Simulation summary

r2SCAN predicts that KMoO2N (Cm) has a formation energy of -1.62 eV per atom.
PBEsol gives TaGaSr2O6 (I4/m, tetragonal) (remark: without LO-TO splitting) a maximum zone-center phonon frequency (no LO-TO splitting) of 840 1/cm.
r2SCAN gives CrYS3 (Pnma, orthorhombic) (remark: the magnetic order is undecided) a largest atom-resolved magnetic moment of 2.73 μ_B, a saturation magnetisation μ_0M_s of 0.37 T and an energy by which FM order is favored over the best competing order of 0.1 meV per magnetic atom.
LAK predicts that rock-salt TaC (Fm-3m, cubic) (remark: without LO-TO splitting) has a maximum zone-center phonon frequency (no LO-TO splitting) of 530 1/cm.
PBEsol gives ZrNi2Si2 (Fmmm) a transverse wave speed c_T in a polycrystalline solid of 3.681 km/s and a Debye temperature Θ_D from the average sound velocity of 514.6 K.
Experiment gives SiO2 (amorphous) an electron mass of 0.5 m_e (film, tunnelling effective mass, thermally grown thin oxide, Fowler-Nordheim tunnelling). PBEsol gives stishovite (SiO2) (P42/mnm) (-3.6% uniaxial strain along [110], other dimensions held) an effective mass of electrons of 0.46 m0.
Experiment gives unstrained Au (Fm-3m) a band gap of 0 eV (a metal, no gap). PBEsol predicts that Au (Fm-3m, cubic) (biaxial ε_∥ = +1.5%, (110) plane) has a calculated energy band gap of 0.00 eV.
r2SCAN gives Ca3Mn2Ni7 (R3m) a mass per unit volume of 5.87 g cm⁻³, an E_coh of 3.89 eV per atom and a DOS at E_F of 0.646 per eV per atom.
r2SCAN gives Al2LuSi2 (P-3m1, trigonal) a mass per unit volume of 4.93 g cm⁻³, an energy above the convex hull of competing phases of 24 meV atom⁻¹, an E_coh of 4.52 eV per atom and a DOS at E_F of 0.27 per eV per atom.
LAK gives B1 ScSe a density of electronic states g(E) within roughly 0.4 eV on either side of the Fermi level of 0.551 states/eV per atom.
r2SCAN gives LuNaCs2Cl6 double perovskite (Fm-3m, cubic) a mean atomic volume of 30.3 A^3/atom.
PBEsol predicts that GaAl3N4 (Pm-3m, cubic) has a static dielectric constant of 23.2.
When Cs2AgBiCl6 (Fm-3m) at ambient pressure is measured, the highest zone-centre phonon is 280 cm⁻¹ (single crystal, Raman spectroscopy at 532 nm). PBEsol gives Cs2AgBiCl6 double perovskite (Fm-3m) (at 2 GPa) (remark: without LO-TO splitting) a maximum zone-center phonon frequency (no LO-TO splitting) of 301 1/cm.
r2SCANh gives Bi4AsO4I (C2/m, monoclinic) (+1.5% [001] uniaxial strain) a calculated smallest direct gap of 1.059 eV.
PBE+D3(BJ) gives a nanosheet of GaGeTe (R-3m, rhombohedral) (1 ML) an energy of cleavage of 0.33 J/m2.
PET-OMat-S+D3(BJ) (machine-learned potential) gives a nanosheet of HfSSe (P3m1, trigonal) (3-layer-thick film) an energy of cleavage of 0.43 J/m2.
HSE06 predicts that RbBa2F5 (C2/c) has a calculated E_g^dir of 7.22 eV.
AMSET (r2SCAN's bands fitted to HSE06's, with spin-orbit coupling) predicts that BeP2N4 (Fd-3m) (temperature: 300, bands: hse06, carriers: electrons, doping: 19) has a ratio of POP to total scattering rate for electrons in the pristine crystal at T = 300 K of 79 %, an intrinsic electron–polar-phonon scattering rate at 300 K of 2.4 per ps, an n-type electrical conductivity from AMSET at a carrier density of 10¹⁹ cm⁻³ and T = 300 K of 321 S/cm and an AMSET thermopower at n = 10¹⁹ cm⁻³ and T = 300 K of -291 uV/K.
r2SCAN predicts that InGe2SbO8 (C2/c) has a shallow-donor binding energy in the hydrogenic effective-mass approximation of 21.01 meV, an effective donor Bohr radius a_D of 25.5 angstrom and a static dielectric constant for point-charge screening of 13.4.
PBEsol predicts that ZrMg (R-3m, rhombohedral) has a formation energy of 0.06 eV per atom.
r2SCAN gives Cu2CaBaP2 (P-3m1, trigonal) a formation energy of -0.94 eV per atom.
PBE gives YKF4 (I41/amd, tetragonal) a calculated E_g^dir of 7.00 eV.
Experimentally, PbF2 (phase not stated) has a density of 8.24 g/cm³ (298 K) and a cohesive energy of 3.51 eV per atom (heats of formation). PBE gives PbF2 (Cmcm) a mass per unit volume of 7.72 g cm⁻³, an energy above the convex hull of competing phases of 119 meV atom⁻¹ and an E_coh of 4.01 eV per atom.
PBE gives Si2GeSn (P-4m2, tetragonal) (biaxial ε_∥ = -1%, (001) plane) a total energy per atom referenced to zero strain of 1.918 meV atom⁻¹ and an avg. in-plane stress (+ = tension) of -1.197 GPa.
r2SCAN predicts that HfHgNa2F8 (P222, orthorhombic) has a mass per unit volume of 6.14 g cm⁻³ and an E_coh of 4.45 eV per atom.
r2SCAN+rVV10 predicts that Ge2N3H (Cmc21) has a formation energy of -0.26 eV per atom.
LDA gives V2ZrC3 (I4/mmm, tetragonal) a mean atomic volume of 10.0 A^3/atom.
In experiments on Ba5In4Te4S7 (Imm2), the band gap is 2.13 eV (optical absorption edge). HSEsol gives Ba5In4Te4S7 (Imm2) a calculated E_g^dir of 2.05 eV, a calculated band gap with SOC of 1.97 eV, a mass per unit volume of 5.06 g cm⁻³ and an energy above the convex hull of competing phases of -4 meV atom⁻¹.
PBEsol gives TiHfB4 (Pmmm, orthorhombic) a density of electronic states g(E) within roughly 0.4 eV on either side of the Fermi level of 0.119 states/eV per atom, a G_Hill of 257.9 GPa, a polycrystalline Young's modulus (Hill) of 583.3 GPa, a highest Γ-point phonon frequency of the simulation cell of 914.0 1/cm, an enthalpy of mixing ΔH_mix from the P6/mmm end members TiB2 and HfB2 of 24.98 meV atom⁻¹ and a ν (Hill average) of 0.131.
PBE gives PtMgBa (Pnma, orthorhombic) a bulk modulus B_0 of 36 GPa.
r2SCAN predicts that MgLiCsAs (P-3m1, trigonal) has a mass per unit volume of 3.09 g cm⁻³, an energy above the convex hull of competing phases of 156 meV atom⁻¹ and a DOS at E_F of 0.22 per eV per atom.
r2SCAN gives a (11-20) slab of HfTiCN (R3m, rhombohedral) (4.7 Å thin film) a work function of 3.46 eV.